Computed values

DFT (PBEsol) gives ordered Mg2Sn0.25Si0.75 [Pm-3m] a polycrystalline transverse sound velocity of 3.959 km s⁻¹ and a Debye temperature (elastic) of 463.7 K.
As measured, K4Hf3Se14 (C2/c) has a band gap of 2.02 eV (optical). r²SCAN+rVV10 predicts that potassium hafnium selenide (K4Hf3Se14) [C2/c] has a computed Eg (direct) of 1.82 eV.
r2SCAN meta-GGA predicts that ordered Cs1.5K0.5Te [Cmcm] has a volume of 55.0 Å^3/atom.
HSEsol gives NaAgAl2S4 [Pc] a computed Eg (direct) of 3.88 eV, a density of 2.99 g/cm^3 and an energy relative to the most stable decomposition products of 12 meV per atom.
r²SCAN with the coupling to phonons predicts that Li2MgB2 [P-6m2] has an electronic specific heat coefficient γ calculated with r2SCAN of 3.44 mJ/(mol K²).
r2SCAN meta-GGA predicts that the Y-Th-Pt compound YThPt2 [Amm2] has a density of 12.67 g/cm^3, an energy relative to the most stable decomposition products of 5 meV per atom, an atomization energy per atom of 6.71 eV per atom and a N(EF) of 0.82 per eV per atom.
HSE06 hybrid DFT predicts that aluminum molybdenum oxide (Al3MoO6) [R-3] has a computed band gap of 3.22 eV.
r2SCAN meta-GGA predicts that Ta4GeAs3 [Pmmn] (spin polarisation off) has an E_form of -0.37 eV per atom.
revTPSS gives a (001)-oriented film of zinc phosphide (ZnP2) (roughly 14 Å in thickness, outermost P sites occupied by Sb) a CBM depth below vacuum of 3.10 eV.
Experimentally, Re3B (Cmcm) has a density of 19.66 g/cm³ (X-ray density). r2SCAN meta-GGA gives Re3B [C2/m] (no spin) a density of 19.15 g/cm^3, an atomization energy per atom of 7.43 eV per atom and a N(EF) of 0.50 per eV per atom.
PET-OMat-S (machine-learned potential) gives titanium nickel silicide (Ti3NiSi4) [Pm] an E_form of -0.54 eV per atom.
LAK gives barium nickel bismuth oxide (BaNi2Bi2O) [P4/mmm] (remark: doubtful) a computed band gap of 0.00 eV.